Calculated properties

When thenardite (sodium sulphate) is calculated with r²SCAN, the average volume per atom is 12 A^3/atom. Experimentally, it has a volume of 12.67 Å³/atom (diffraction).
When Ruddlesden-Popper Ba2RuO4 is calculated with r²SCAN, the CIE L* is 52, the colour parameter a* is -7, the b* (CIELAB color) is 0.00 and the chroma C* is 7.
We ran r²SCAN on a self-trapped hole in CdZnGe2P4 [I-4] (remark: no self-trapped carrier was found) and found that its E_trap is 0.00 eV.
When SrCa2Cu [P4mm] is calculated with HSE06, the theoretical electronic band gap is 0.0 eV.
We ran HSE06 on GaTa4Te6Se2 [Imm2] and found that its theoretical lowest direct bandgap is 0.62 eV.
We ran HSE06 on TlAuBr3 [Cmc21, #36] and found that its theoretical electronic band gap is 0.0 eV.
When Ta2Si3C4Ge [R3m, #160] (at p = 6 GPa) is calculated with HSE06, the average volume per atom is 13 A^3/atom.
We ran r²SCAN on FeAsP [Pmn21, #31] (remark: signs depend on the cell's orientation) and found that its d32 coefficient for second-harmonic generation is 39.7 pm/V, its d31 coefficient for second-harmonic generation is 34.7 pm/V and its d33 coefficient for second-harmonic generation is 28.1 pm/V.
We ran r2SCAN+rVV10 on HgSn3SbAs [P21/m, #11] and found that its density of states at the Fermi level is 0.40 per eV per atom.
When Ge4Te3S [R-3m, #166] (temperature: 600, bands: hse06, carriers: holes, doping: 19) is calculated with phonons at Γ and the response to a field (r2SCAN+rVV10), the AMSET input static dielectric constant ε_0 is 31.9 and the effective POP energy is 21 meV.
When La6Mg23Bi [Fm-3m, #225] is calculated with r²SCAN, the second-order elastic constant C11 is 61.5 GPa, the second-order elastic constant C12 is 28.3 GPa and the second-order elastic constant C44 is 28.7 GPa.
We ran r²SCAN on the (01-18) surface plane of Hf4C3N [R-3m, #166] (Hf4C3N-terminated, with Hf4C3N beneath) and found that its WF is 3.2 eV.